compound & symmetry & system & theory & remark & ΔHf [eV per atom] & experimental value \\
\hline
ThAs2 & Pnma & - & r²SCAN & - & -1.2 & - \\
Cu7Ge & Fm-3m & - & GGA-PBEsol & - & 0.0 & - \\
ordered HfNbSe1.5S0.5Te2 & P1 & - & MACE-MPA-0 (machine-learned potential) & doubtful: it includes the strain energy of another functional's geometry & -0.9 & - \\
WPt5 & P-62m & - & GGA-PBEsol & - & -0.2 & - \\
TiAl5O9 & P-1 & no spin & r²SCAN & - & -3.3 & - \\
RaPb2AtF5 & P4/nmm & - & r²SCAN & - & -2.8 & - \\
TiSrCsBr6 & P1 & - & r²SCAN+U+rVV10 & - & -1.9 & - \\
Cd4PbSe5 & Imm2 & - & LDA & - & -0.4 & - \\
BiNa2K4P & P-6m2 & - & r²SCAN+rVV10 & - & -0.5 & - \\
MgCeNa2Te4 & P2/m & - & r²SCAN+rVV10 & - & -1.2 & - \\
TaTe & Pnma & - & r²SCAN & - & -0.1 & - \\
α-Cd3As2 & I4_1/acd & - & BEEF-vdW & - & -0.1 & formation enthalpy = -56.01 kJ/mol (emf of a molten-salt cell) \\